Calculated properties

| crystal | space group | functional | volume per atom [Å3/atom] | measured |
|---|---|---|---|---|
| chopinite Mg3P2O8 | #14 | DFT (r2SCAN) | 11 | volume = 12.24 Å³/atom (296 K, diffraction) |